DFT (r2SCAN) predicts that Ca₂ZrPt₇P₃ in I4̄m2, #119 has a bulk modulus of 163 GPa.

DFT (r2SCAN) gives NdMg₅Ni in Cmcm, #63 an elastic constant (C44) of 24.2 GPa, an elastic constant (C55) of 50.7 GPa and an elastic constant (C66) of 33.7 GPa.

hybrid DFT (HSE06) predicts that CaYCu₄ in F4̄3m, #216 has a formation energy of -0.08 eV per atom.

DFT (r2SCAN) predicts that BaPt(SO4)2 in C2/m has a mean Bader charge (Ba) of 1.74 e, a mean Bader charge (Pt) of 1.04 e, a mean Bader charge (S) of 4.04 e and a mean Bader charge (O) of -1.36 e.

DFT (r2SCAN) gives Cs2UF8 in Imm2 an electrons per atom (filled shells, Cs 5p) of 5.9, a band centre from the valence band top (filled shells, Cs 5p) of -4.03 eV, an electrons per atom (filled shells, U 6d) of 1.3, a band centre from the valence band top (filled shells, U 6d) of -2.66 eV, an electrons per atom (filled shells, U 5f) of 2.2 and a band centre from the valence band top (filled shells, U 5f) of -1.72 eV.

MACE-MPA-0 (machine-learned potential) predicts that MgTiNi₄ in F4̄3m, #216 has a shear modulus (Hill average) of 68.49 GPa, a Young's modulus (Hill average) of 179.1 GPa, an elastic constant C11 of 224.8 GPa, an elastic constant C12 of 120.2 GPa, an elastic constant C44 of 82.04 GPa and a Poisson's ratio (Hill average) of 0.307.

DFT (r2SCAN) gives ScGa₃N₄ in Cm, #8 a volume of 12.1 Å³ per atom.

DFT (r2SCAN) gives Mg₆PdAu₅ in Immm, #71 an absorption of a small sphere in water (400 to 700 nm) of 11 μm²/μm³ and an absorption of a small sphere in water (700 to 1350 nm) of 2.3 μm²/μm³.

r2SCAN+SOC predicts that Na2MnCr2Se6 in C2/m has an orbital moments (spins along b, Mn) of 0.023 μB.

r2SCAN with HSE06 band edges predicts that a potassium-on-erbium antisite defect in K₃ErSi₃O₈(OH)₂ in Pnma, #62 (remark: further charges may be stable; 4f levels left out) has a transition level above valence band (-1/-2) of 2.92 eV and a transition level below conduction band (-1/-2) of 3.61 eV.

DFT (r2SCAN) gives Hf4VC3P2 in P-3m1 a bulk modulus of 193 GPa.

DFT (r2SCAN) gives TiNiP in P6̄2m, #189 a mean Bader charge (Ti) of 1.44 e, a mean Bader charge (Ni) of -0.17 e and a mean Bader charge (P) of -1.26 e.

DFT (r2SCAN) gives YAgZn₁₁ in C2/m, #12 a field gradient Vzz (Y) of -1.25 ×10²¹ V/m², a field gradient's asymmetry (Y) of 0.76, a field gradient Vzz (Ag) of -2.35 ×10²¹ V/m² and a field gradient's asymmetry (Ag) of 0.98.

HISS predicts that VTaAl₆ in P4/mmm, #123 (remark: doubtful: the average over energy may be far from the value at the Fermi level itself, and can even change the other way) has a density of states within about 0.2 eV of the Fermi level of 0.052 states/eV per atom.

r2SCAN+D3(BJ) gives Sb₃AsS₃ in R3̄m, #166 (under biaxial strain of -1.5% in the (0001) plane) a density of states within about 0.4 eV of the Fermi level of 0.118 states/eV per atom, an energy relative to the unstrained cell of 3.675 meV/atom and a mean in-plane stress, positive in tension of -1.531 GPa.

r2SCAN+rVV10 predicts that AgSb₄Se₇ in P3̄m1, #164 has a permittivity at 633 nm (ε1) of 22 and a permittivity at 633 nm (ε2) of 19.

DFT (r2SCAN) gives Pd4Pt4Te in I4/mmm a field gradient Vzz (Pd) of -3.92 ×10²¹ V/m², a quadrupole coupling size (Pd) of 62.6 MHz, a highest NQR line (Pd) of 18.6 MHz, a field gradient Vzz (Te) of -2.87 ×10²¹ V/m² and a field gradient's asymmetry (Te) of 0.00.

DFT (r2SCAN) gives RuTe2 in Pa-3 a formation energy of -0.40 eV per atom. In experiments on RuTe2 (Pa-3), the formation enthalpy is -121.1 kJ/mol (powder, 298.15 K, Knudsen effusion mass spectrometry at 860-1030 K).

r2SCAN+U+rVV10 predicts that BaSr2MnBr8 in P2/m has an electron density of states mass of 0.28 m_e, an effective density of conduction states at 300 K of 3.7e+18 per cm³, a distance to the next conduction band of its spin of 1.00 eV, a distance to the conduction bottom of the other spin of 0.28 eV, a hole mass of 2.9 m_e and a hole density of states mass of 2.6 m_e.

DFT (r2SCAN) predicts that CaRh2Al9 in I41/amd has a reflectance (450 nm) of 60 %, a reflectance (550 nm) of 59 %, a reflectance (633 nm) of 60 % and a reflectance (650 nm) of 60 %.

hybrid DFT (HSE06) gives L12 CrPt₃ in Pm3̄m, #221 (under biaxial strain of +1.5% in the (110) plane) a volume of 15.1 Å³ per atom. As measured, unstrained CrPt3 (Pm-3m) has a volume of 14.52 Å³/atom (diffraction).

DFT (r2SCAN) gives MgPd6P in R-3 a states at the Fermi level per eV per atom of its element (Pd 4d) of 0.31 and a states at the Fermi level per eV per atom of its element (P 3p) of 0.51.

hybrid DFT (HSE06) gives the indium–tantalum complex (In_Hf–Ta_Hf) in monoclinic HfO₂ a transition level above valence band (+1/0) of 0.34 eV, a transition level below conduction band (+1/0) of 5.35 eV, a transition level above valence band (0/-1) of 4.77 eV, a transition level below conduction band (0/-1) of 0.91 eV, a transition level above valence band (-1/-2) of 5.39 eV and a transition level below conduction band (-1/-2) of 0.30 eV.

HISS gives WTiSi₂ in Imm2, #44 a density of states within about 0.2 eV of the Fermi level of 0.250 states/eV per atom and a mean Fermi velocity of 7.254 10⁵ m/s.

r2SCAN+rVV10 predicts that R-3c AlF3(01-12) on Pnma NiSi(001) (remark: this method missed its lab check) has a static permittivity of the film along the normal of 4.86.

DFT (r2SCAN) gives the (112) Rh₂TiAl surface in I4/mmm, #139 (outermost layer Rh₂TiAl, subsurface Rh₂TiAl) a surface energy of 1.95 J/m².

r2SCAN+rVV10 with HSE06 band edges predicts that zinc oxide (101̄0) with a trigonal silica(101̄0) overlayer has a valence offset (film less substrate) of -1.37 eV and a conduction offset (film less substrate) of 3.97 eV.

r2SCANh gives NaCrO(AsO4) in C2/c (remark: the magnetic order is undecided) a net magnetic moment of 0.25 μB per atom.

r2SCAN+rVV10 gives the dimolybdenum carbide (101)/SrIn₂P₂(0001) interface (remark: this method failed a lab check: work of separation) a work of separation of 2.69 J/m².

DFT (r2SCAN) predicts that SrGeTeO₆ in P3̄1c, #163 has a static dielectric constant of 9.1.

DFT (r2SCAN) predicts that InBi in P-6m2 (+2% uniaxial strain along [0001]) has a lattice constant a of 3.387 Å, a density of 8.929 g/cm³, a mean distance to the nearest neighbour of 3.387 Å, a shortest distance from In to its first shell of neighbours of 3.387 Å and a mean transverse strain of -0.259 %.

r2SCAN+rVV10 gives SiP in P-3m1 (remark: without LO-TO splitting) a highest zone-center phonon frequency of 559 cm⁻¹. In the lab, SiP (Cmc21) shows a highest zone-centre phonon of 554 cm⁻¹ (polarised Raman).